First-principles data

At the r²SCAN+U, quasi-harmonic to first order, at constant pressure, with the electrons' part, if any level, rhombohedral NiMnF6 (R-3, rhombohedral) shows a r2SCAN+U isobaric heat capacity at 300 K of 161.6 J/(mol K).

At the r²SCAN+U, quasi-harmonic to first order, at constant pressure, with the electrons' part, if any level, high-pressure orthorhombic tungsten dioxide (WO2) shows a r2SCAN+U isobaric heat capacity at 300 K of 54.0 J/(mol K). As measured, WO2 (P21/c) has a heat capacity of 56.1 J/(mol K) (298.15 K, evaluated compilation).

At the r²SCAN+U, quasi-harmonic to first order, at constant pressure, with the electrons' part, if any level, cubic CaCu3O4 (Pm-3n, cubic) shows a r2SCAN+U isobaric heat capacity at 300 K of 162.4 J/(mol K).

According to r²SCAN+U, quasi-harmonic to first order, at constant pressure, with the electrons' part, if any, CaNiSi2O6 (C2/c) has a r2SCAN+U isobaric heat capacity at 300 K of 169 J/(mol K).

At the r²SCAN+U, quasi-harmonic to first order, at constant pressure, with the electrons' part, if any level, LiCuO2 (I41/amd) shows a r2SCAN+U isobaric heat capacity at 300 K of 79.2 J/(mol K).

According to r²SCAN+U, quasi-harmonic to first order, at constant pressure, with the electrons' part, if any, rhombohedral Al3VO6 (R-3, rhombohedral) has a r2SCAN+U isobaric heat capacity at 300 K of 168 J/(mol K).

According to r²SCAN+U, quasi-harmonic to first order, at constant pressure, with the electrons' part, if any, Cu7Mn11O24 (P1) has a r2SCAN+U isobaric heat capacity at 300 K of 827 J/(mol K).

At the r²SCAN+U, quasi-harmonic to first order, at constant pressure, with the electrons' part, if any level, trigonal SrMn2O3 (P-3m1, trigonal) shows a r2SCAN+U isobaric heat capacity at 300 K of 135.0 J/(mol K).

According to r²SCAN+U, quasi-harmonic to first order, at constant pressure, with the electrons' part, if any, popovite (Cu5O2(AsO4)2) has a r2SCAN+U isobaric heat capacity at 300 K of 323 J/(mol K).

At the r²SCAN+U, quasi-harmonic to first order, at constant pressure, with the electrons' part, if any level, cubic lithium orthovanadate (Li3VO4) (P-43m, cubic) shows a r2SCAN+U isobaric heat capacity at 300 K of 143.2 J/(mol K).

At the r²SCAN+U, quasi-harmonic to first order, at constant pressure, with the electrons' part, if any level, monoclinic MgRh2TiO6 (Pc, monoclinic) shows a r2SCAN+U isobaric heat capacity at 300 K of 185 J/(mol K).